[HSE06+D3(BJ)] PdSnTe4 in C2/m, on the lattice of PdSnSe4: calculated band gap = 0.00 eV
[r²SCAN] CaAuIn in P-6m2: calculated band gap = 0.00 eV
[HSE] Mg2Al2Te2S3 in P-3m1: calculated band gap = 2.96 eV
[OFR2] Hf₂CrIn in #123, +2.4% uniaxial deformation along [100], cell otherwise fixed: calculated band gap = 0.00 eV
[HSE] RbLu(SeO₄)₂ in #147: calculated band gap = 6.10 eV
[HSE] ilmenite AgSbO3 in R-3: calculated band gap = 1.80 eV [measured: band gap = 2.5 eV (ilmenite, ceramic, 300 K, spectroscopic ellipsometry)]
[HSE] Cs₂TlAsBr₆ in #225: calculated band gap = 1.28 eV
[HSE] ZrSeCl in Pmmn: calculated band gap = 0.00 eV
[r²SCAN] Ti5W in P-62m: calculated band gap = 0.00 eV
[HSE] C₁₂H₁₁Cl₂N₅O₂ in #2: calculated band gap = 3.83 eV
[r2SCAN+rVV10] pyrite-type IrO₂: calculated band gap = 0.00 eV [measured: IrO2 (rutile, P42/mnm): band gap = 0 eV (metallic, no gap)]
[GW (G0W0 from PBE)] HfSn₂S₅Se in #8, ε_[001] = -1.5%, uniaxial: calculated band gap = 1.35 eV
[HSE] CsI₃ in #166: calculated band gap = 2.83 eV [measured: CsI3 (Pnma): band gap = 1.79 eV (single crystal)]
[HSE] C18H15FO in Pc: calculated band gap = 4.55 eV
[DFT-LDA] MgMoF₆ in #12: calculated band gap = 0.00 eV
[rMS-RPBEl] IrAl₃ in #194, (0001) face, 11.6-Å-thick slab: calculated band gap = 0.00 eV